Measured properties

| formula | conventional cell volume [Å³], measured |
|---|---|
| NaLa6OsI12 (R-3, hexagonal axes, Z = 3, diffraction) | 2544 |
| CdB4O7 (Pbca, 96 atoms per cell, diffraction) | 1013 |
| NaAlSiO4 (P63, Z = 8, diffraction) | 733 |
| BeCu (CsCl type, Pm-3m, Z = 1) | 19.64 |
| LuU4S5O4 (I4/mmm, Z = 2, diffraction) | 494.2 |
| Rb2LiVF6 (cubic elpasolite, Fm-3m, Z = 4, high-pressure form) | 561.1 |
| H4SNO4 (P21/c, 40 atoms per cell, 153 K, diffraction) | 376.6 |
| UPt (Cmcm, Z = 4, diffraction) | 175.5 |
| Mg2GeO4 (spinel, Fd-3m, Z = 8) | 557.4 |
| Fe(PdSe)2 (Ibam, Z = 4, single crystal, 295 K, single-crystal X-ray diffraction) | 320.1 |
| Sb3Rh (Im-3, 32 atoms per cell, diffraction) | 786.9 |
| Cu2ZnGeS4 (stannite, I-42m, Z = 2, 300 K) | 300 |
| H12C10Br6N4O (Fdd2, Z = 8, 293 K, diffraction) | 3705 |
| NaTl (B32 (NaTl type), Fd-3m, Z = 8) | 417.3 |
| YFe4P12 (Im-3, Z = 2) | 472.7 |
| CuAl2O4 (spinel, Fd-3m, Z = 8, quenched from 1173 K, X-ray diffraction) | 527.4 |
| Mg(OH)2 (brucite, P-3m1, Z = 1) | 40.17 |
| BaTiGe3O9 (benitoite type, P-6c2, 28 atoms per cell, 1433 K) | 402.1 |
| FeF2 (rutile type, P42/mnm, 6 atoms per cell) | 71.84 |
| SbCl3F2 (I4, Z = 8, diffraction) | 1195 |
| CaSi2 (6R polytype, R-3m, hexagonal axes, 18 atoms per cell, hexagonal setting, powder X-ray diffraction with LaB6 standard) | 394.6 |
| Ba3YbInS6 (K4CdCl6 type, R-3c, hexagonal axes, 66 atoms per cell) | 1726 |
| CsSnI3 (Pnma, Z = 4, 300 K, X-ray diffraction) | 871.8 |
| CoAl2O4 (spinel, Fd-3m, 56 atoms per cell, powder, XRD Rietveld refinement) | 530.9 |
| Er2Sn2O7 (pyrochlore, Fd-3m, Z = 8) | 1109 |
| NaIn (NaTl type, Fd-3m, 16 atoms per cell, measured at 300 K, corrected to 10 K for thermal expansion) | 387.4 |
| Cd (P63/mmc, 2 atoms per cell) | 43.18 |
| Ta3Sn (Pm-3n, 8 atoms per cell, X-ray diffraction) | 147 |
| Zn12Pt7 (Pbam, 38 atoms per cell, diffraction) | 551.5 |
| Tb(HO)3 (P63/m, 14 atoms per cell) | 124.4 |
| PdSbSe (milotaite, cubic, P213, Z = 4) | 252.2 |
| TlI (cubic B2 (CsCl type), Pm-3m, 2 atoms per cell) | 73.56 |